Computed values

1. LiYSTe (space group P3m1): mBEEF atomic volume 26.5 Å³/atom
2. monoclinic Se$_8$Sn$_2$TiW (space group C2/m): DFT-r2SCAN atomic volume 25.7 Å³/atom
3. monoclinic NbO$_3$Sn (space group C2/c): r2SCAN+rVV10 atomic volume 14.5 Å³/atom
4. hexagonal C$_2$Ti$_3$Zn (space group P6$_3$/mmc): DFT-r2SCAN atomic volume 12.6 Å³/atom
5. Li2Si2O5 (space group Ccc2): DFT-r2SCAN atomic volume 11.3 Å³/atom; vs measured: volume 11.23 Å³/atom (293 K, diffraction)
6. tetragonal Cu$_4$Si (space group I4/m), +0.5% strain applied along the [110] axis: DFT-r2SCAN atomic volume 11.6 Å³/atom
7. Tl5Cd3Cl12 (space group P-62m): r2SCAN+rVV10 atomic volume 27.0 Å³/atom
8. orthorhombic vanadia (space group Pmmn): vdW-DF-cx atomic volume 12.7 Å³/atom; vs measured: volume 12.91 Å³/atom (diffraction)
9. cubic diplatinum silicide (space group Fm-3m): DFT-PBEsol atomic volume 15.2 Å³/atom; vs measured: Pt2Si (I4/mmm): volume 15.49 Å³/atom (diffraction)
10. rhombohedral Se$_3$Te$_3$ (space group R3): HSEsol atomic volume 30.1 Å³/atom
11. orthorhombic C$_{18}$H$_{16}$N$_2$O$_2$ (space group Pnc2): r2SCAN+rVV10 atomic volume 8.7 Å³/atom
12. monoclinic C$_2$LaO$_6$Rb (space group C2/c): DFT-r2SCAN atomic volume 15.0 Å³/atom
13. rhombohedral BrH$_2$La (space group R-3m): PET-OMAD-S+D3(BJ) (machine-learned potential) atomic volume 17.1 Å³/atom
14. tetragonal AgAuCuSbSe$_4$ (space group I-4): PET-MAD-S 1.6 (machine-learned potential) atomic volume 25.6 Å³/atom
15. monoclinic IrNi (space group C2/m): DFT-r2SCAN atomic volume 12.4 Å³/atom
16. stannite Cu$_2$SiTe$_4$Zn: PET-OMAD-S (machine-learned potential) atomic volume 26.2 Å³/atom
17. RuAl2 (space group I4/mmm), +1.5% uniaxial strain along [001]: DFT-r2SCAN atomic volume 13.8 Å³/atom
18. tetragonal KPaSSe$_2$ (space group P4/mmm): r2SCAN+rVV10 atomic volume 31.1 Å³/atom
19. tetragonal H$_{32}$I$_7$MnN$_8$O$_{32}$ (space group P-4): HSE06+D3 atomic volume 11.1 Å³/atom
20. triclinic Cl$_8$Li$_3$Pu$_2$ (space group P-1): DFT-r2SCAN atomic volume 24.1 Å³/atom
21. ZrNbSe4 (space group P2/m): rev-vdW-DF2 atomic volume 23.1 Å³/atom
22. tetragonal Ga$_3$Mn$_2$ (space group P4/m): DFT-r2SCAN atomic volume 14.4 Å³/atom
23. orthorhombic AgCNO (space group Cmcm): HSE06+D3 (remark: doubtful: it relaxed to a cell whose proportions differ from the given one's by over 8%) atomic volume 15.9 Å³/atom
24. Y4ZnBi (space group F-43m): DFT-r2SCAN atomic volume 28.8 Å³/atom
25. trigonal CNTa$_2$V$_2$ (space group P3m1): DFT-HSE06 atomic volume 12.0 Å³/atom
26. tetragonal Ag$_2$Au (space group I4/mmm), +3% (001) biaxial strain: DFT-PBEsol atomic volume 16.9 Å³/atom
27. Sr2CoPdAs4 (space group Amm2): DFT-r2SCAN atomic volume 21.1 Å³/atom
28. tetragonal ordered SrSe$_{0.8}$Te$_{0.2}$ (space group I4/m): r2SCAN+rVV10 atomic volume 31.7 Å³/atom
29. Cs4MnF6 (space group R-3c): r2SCAN+U atomic volume 22.8 Å³/atom
30. K3HCl2 (space group P-3m1), +1.5% uniaxial strain along [11-20]: DFT-r2SCAN atomic volume 28.8 Å³/atom
31. InGa6P5As2 (space group R3m), -0.75% uniaxial strain along [11-20]: DFT-r2SCAN atomic volume 21.6 Å³/atom
32. orthorhombic IrNiPtSi$_3$ (space group Pmm2): PET-OMat-S (machine-learned potential) atomic volume 14.3 Å³/atom